Simulation summary

compound & symmetry & measured & theory & result \\
\hline
Hf$_{2}$InC (hafnium indium carbide) & R3m & Hf2InC (P63/mmc): resistivity 20 μΩ cm (polycrystal, 295 K) & r2SCAN & ρ(300 K) 12.5 μΩ·cm \\
SrCa$_{2}$Y$_{6}$O$_{12}$ & P$\bar{6}$ & - & r2SCAN & r2SCAN phonon thermal conductivity in the a direction at room temperature from Boltzmann transport theory 1.28 W/(m K); κ$_{ph}$(300 K) parallel to b from the Peierls–Boltzmann equation at the r²SCAN level 1.28 W/(m K); lattice thermal conductivity along [001] at room temperature obtained by solving the BTE with r2SCAN force constants 2.87 W/(m K); phonon mean free path at 50% cumulative lattice thermal conductivity at room temperature (BTE, r2SCAN) 2.6 nm; lattice contribution to the thermal conductivity at room temperature (directional average, single isotope per element, r2SCAN + BTE) 1.81 W/(m K); four-phonon scattering rate of heat-carrying phonons normalized to their total rate at room temperature (Boltzmann equation, r2SCAN functional) 13.0 % \\